DFT results

## GdAl2C (R-3m)
r2SCAN meta-GGA results
average volume per atom: 18.8 Å^3/atom

## hexagonal Ag1 Nb1 Se2 (P63/mmc, #194)
DFT (PBE) results
theoretical density: 6.75 g/cc
decomposition energy (negative if stable): 46 meV atom⁻¹
cohesive energy (E_coh): 4.29 eV atom⁻¹
density of states at the Fermi level: 0.23 per eV per atom

## orthorhombic Ba2 P2 Zn1 (Ibam, #72)
HSE06 hybrid DFT results
calculated minimum direct band gap: 1.43 eV
theoretical density: 4.67 g/cc
decomposition energy (negative if stable): -56 meV atom⁻¹

## CoAl3 (R-3m)
r2SCAN meta-GGA results
magnetic moment: 0.21 μB/atom

## cubic Ca1 Co4 Cu3 O12 (Im-3, #204)
r2SCAN meta-GGA results
calculated band gap: 0.00 eV

## monoclinic As1 K1 Se2 (Cc, #9)
r2SCAN meta-GGA results
average volume per atom: 32.0 Å^3/atom
measured: As1 K1 Se2 (P1): volume 30.79 Å³/atom (diffraction)

## ZnTe:Sb (N_Sb = 10^17.75 cm⁻³, T_growth = 1000 °C, anion share = 0.2)
VASP (PBEsol with hybrid band edges) results
remark: in holes, at the solubility limit
log₁₀(doping limit/cm⁻³): 18.14

## monoclinic H1 N2 P1 (Cc, #9)
DD-RSH-CAM results
calculated difference between the lowest direct and fundamental band gaps (E_dir − Eg) in DD-RSH-CAM: 0.52 eV